CaF2(110)/SrRuO3(100) | r2SCAN+rVV10 (remark: this method missed its lab check) | film's out-of-plane static permittivity 6.98
InCd3Ca4 (I4/mmm, No. 139) | r2SCAN | ⟨q_Bader⟩(Ca) 1.31 e | ⟨q_Bader⟩(Cd) -1.23 e | ⟨q_Bader⟩(In) -1.55 e
HfO2 (Pca21, No. 29), phosphorus substitutional on oxygen (P_O), Wyck. 4a, frac. coords. 0.13 0.43 0.36, most defect-favoring growth limit | r2SCAN with HSE06 band edges (remark: further charges may be stable) | defect formation enthalpy with the Fermi energy at midgap 4.29 eV
Al3Sc5Sr (P63/mcm, No. 193) | r2SCAN | ħω_p 2.14 eV | rms band velocity at the Fermi level 2.21 ×10⁵ m/s | ρλ 26.6 ×10⁻¹⁶ Ω m² | min. plasma freq. 1.79 eV | ωp,max 2.71 eV | resistivity scaling figure of merit ρλ for the best axis 15.6 ×10⁻¹⁶ Ω m²
AlTl2F5 (Cmcm, No. 63), negative charge carriers (e⁻) | HSE06 + SOC | maximum PF/τ at room temperature 6.8 ×10¹⁰ W/(m K² s) | maximum PF/τ at 600 K 20 ×10¹⁰ W/(m K² s) | maximum PF/τ at 900 K 35 ×10¹⁰ W/(m K² s)
SnGaSbO6 (P-31c, No. 163) | r2SCAN | occupation n_5p per Sn atom 0.9 | band center ε_5p − E_VBM of occupied Sn states -4.05 eV | occupation n_5s per Sb atom 0.7 | band center ε_5s − E_VBM of occupied Sb states -7.85 eV | occupation n_5p per Sb atom 1.1 | band center ε_5p − E_VBM of occupied Sb states -4.39 eV
ordered BeGeAs0.5P1.5 (C2, No. 5) | r2SCAN | magnetic moment 0.0 μB per atom
PrRh3C (Pm-3m), electrons | HSE06 | Seebeck coefficient S at room temperature and doping concentration 1e+18 cm⁻³ -5 uV/K | Seebeck coefficient S at room temperature and doping concentration 1e+19 cm⁻³ -5 uV/K | Seebeck coefficient S at room temperature and doping concentration 1e+20 cm⁻³ -5 uV/K | Seebeck coefficient S at room temperature and doping concentration 1e+21 cm⁻³ -5 uV/K
PdGeS (Pca21), holes | HSE06 + SOC | Seebeck coefficient S at room temperature and doping concentration 1e+18 cm⁻³ 502 uV/K | Seebeck coefficient S at room temperature and doping concentration 1e+19 cm⁻³ 305 uV/K | Seebeck coefficient S at room temperature and doping concentration 1e+20 cm⁻³ 127 uV/K | Seebeck coefficient S at room temperature and doping concentration 1e+21 cm⁻³ 61 uV/K
Pt2Tl2O7 pyrochlore | r2SCAN | nearest-neighbour bond length d(Pt–O) 2.00 Å | nearest-neighbour bond length d(Tl–O) 2.21 Å
SnY2La (P4/mmm, No. 123) | r2SCAN | magnetic moment 0.4 μB per atom
Ga2Rh3Fe (P-3m1, No. 164) | r2SCAN | ε″ (interband, 0.5 eV) 24 | ε″ (interband, 0.75 eV) 27 | ε″ (interband, 1 eV) 23 | ε″ (interband, 1.25 eV) 18 | ε″ (interband, 1.5 eV) 17 | ε″ (interband, 2 eV) 21
Cu2CdSiSe2.5S1.5 (Pmn21, No. 31), disordered solid solution | r2SCAN | mean nearest-neighbour Cu–Se distance 2.42 Å | mean nearest-neighbour Cu–S distance 2.30 Å | mean nearest-neighbour Cd–Se distance 2.65 Å | mean nearest-neighbour Cd–S distance 2.58 Å | mean nearest-neighbour Si–Se distance 2.29 Å | mean nearest-neighbour Si–S distance 2.16 Å
AlCr4Hf (F-43m, No. 216) | r2SCAN + SOC | orbital contribution to the Cr magnetic moment with spins oriented along the a axis -0.029 μB | mL(Cr) with spins along the c direction -0.029 μB
In2PtCa (Cmcm, No. 63) | PBEsol + SOC | maximum phonon energy 25 meV
Be2SiO4 (I-4, No. 82) | r2SCAN | atomic volume 9 Å³ per atom; vs experimental value: Be2SiO4 (R-3): volume 8.75 Å³/atom (298 K, diffraction)
Mn3RhSi (P213) | r2SCAN | modulus of rigidity 72 GPa | elastic modulus (E) 182 GPa
Li6CoVC2O14P2 (Pm, No. 6) | r2SCAN+U | atomic volume 10 Å³ per atom
SnMg2O4 (Pbam, No. 55) | r2SCAN shifted to the HSE06 gap | n (E ∥ a, λ = 589 nm) 1.77 | b-axis refractive index at 589 nm 1.82 | index of refraction along c at a wavelength of 589 nm 1.82
Au3Pd4Ta2 (C2/m, No. 12) | r2SCAN | unit-cell edge length a 8.902 Å | lattice parameter b 3.930 Å | length of lattice vector c 8.628 Å | volumetric mass density 15.92 g/cm^3 | average nearest-neighbor distance 2.779 Å | conventional unit cell angle β 107.6 °
ordered In0.5Ga0.5As0.5Sb0.5 (P4/mmm, No. 123) | r2SCAN+rVV10 | density of states within about 0.2 eV of the Fermi energy 0.535 states/eV per atom | average vF 8.293 10⁵ m/s
ordered Mg1.5Zn0.5Ag (P4/mmm, No. 123) | r2SCAN | elastic modulus c11 80.9 GPa | elastic modulus c12 58.5 GPa | elastic modulus c13 59.2 GPa | elastic modulus c33 80.8 GPa | elastic modulus c44 57.5 GPa | elastic modulus c66 52.9 GPa
Cu2RhSr2 (Immm, No. 71) | r2SCAN | hyperbolic bandwidth 0.00 eV | average interband dielectric loss factor ε″ over the 800–2500 nm band 22
SbAsTeSe2 (R3m, No. 160) | r2SCAN+rVV10 | calculated minimum direct band gap 0.28 eV | calculated E_gap with SO coupling 0.15 eV